Calculated properties

Calculations on the Zn-Al compound ZnAl7 (Fm-3m) with GGA-PBEsol yield a cell volume per atom of 15.9 A^3/atom.
With r²SCAN+U, we obtain for Mn2PtReF12 (R-3) a largest atomic magnetic moment of 4.22 μB and a magnetisation μ0M of 0.00 T.
Calculations on HgGaCl4 (P-1) with HSE yield a calculated bandgap of 3.90 eV.
Calculations on Al2NP (R-3m) with DFT-LDA yield a bulk modulus B0 of 157 GPa.
Calculations on TmFeO3 (Pnma) with HSE yield a mass density of 8.30 g/cc and a decomposition energy ΔEd (compound minus competing phases) of 10 meV/atom. Measurements on it find a density of 8.155 g/cm³ (single crystal, X-ray density, X-ray diffraction).
Calculations on cadmium aluminum gallium sulfide (CdAlGaS4) (I-4) with r²SCAN (remark: doubtful: it includes the strain energy of another functional's geometry) yield a ΔHf of -1.02 eV/atom.
With r²SCAN, we obtain for aluminum phosphate (P-421c) an ion-clamped dielectric constant (r²SCAN) of 1.78. When AlPO4 (P3221) is measured, the electronic permittivity is 2.35 (along c, optical value quoted from Weber's handbook).
With r²SCAN+rVV10, we obtain for Ca2Ga2I (P63/mmc) a net transport spin polarization along the majority-spin direction of 0.0 %, a Fermi velocity (RMS average) of 4.44 10⁵ m/s, a lowest Drude plasma frequency in any crystal direction of 0.63 eV, a resistivity–MFP product of 49.4 10⁻¹⁶ Ω m², a best-axis ρλ product of 33.9 10⁻¹⁶ Ω m² and a (ρλ)_max (worst axis) of 544.8 10⁻¹⁶ Ω m².
Calculations on copper nickel oxide (CuNi3O4) (Pm-3m) with r²SCAN yield a mass density of 6.96 g/cc, a decomposition energy ΔEd (compound minus competing phases) of 46 meV/atom, a cohesive energy of the solid of 4.67 eV/atom and a Fermi-level density of states of 0.19 per eV per atom.
With r²SCAN, we obtain for α-Ca2H2O5Si a mass density of 2.74 g/cc, a decomposition energy ΔEd (compound minus competing phases) of -4 meV/atom and a cohesive energy of the solid of 5.42 eV/atom. Measurements on it find a density of 2.721 g/cm³ (α-C2SH, X-ray density).
Calculations on FeOCl-type ScOCl (Pmmn) with HSE06, of the electrons alone, at long wavelengths yield a birefringence magnitude of 0.219 and a refractive index of 1.710.
With r²SCAN, we obtain for a thin film exposing the (0001) face of Hf-Ti compound HfTi3 (around 9 Å in thickness) a vacuum work function of 4.54 eV.
With MACE-MPA-0 (machine-learned potential), we obtain for a neutral N vacancy (next to 3 Ge and 1 Mg) in MgGeN2 (R3m) (28-atom cell, from the pure elements) an E_f of 1.94 eV.
With PBEsol on HSE06 bands + SOC, we obtain for cassiterite (tin dioxide) (pressurized to 8 GPa) a directionally averaged electron mobility at 300 K of 287.0 cm² V⁻¹ s⁻¹, an in-plane (basal) electron mobility at 300 K of 242.5 cm² V⁻¹ s⁻¹ and an electron mobility along the c axis at 300 K of 376.0 cm² V⁻¹ s⁻¹. Experimentally, SnO2 (P42/mnm) at ambient pressure has an electron mobility of 260 cm²/(V s) (approximate) and an electron mobility of 240 cm²/(V s) (approximate).
With r²SCAN, we obtain for B2 AlIr a ΔHf of -1.04 eV/atom. When AlIr (Pm-3m) is measured, the formation enthalpy is -185 kJ/mol (by direct synthesis calorimetry).
With DFT-LDA, we obtain for fluorite-type LuH2 (Fm-3m) a cell volume per atom of 9.9 A^3/atom. In experiments on it, the volume is 10.62 Å³/atom (diffraction).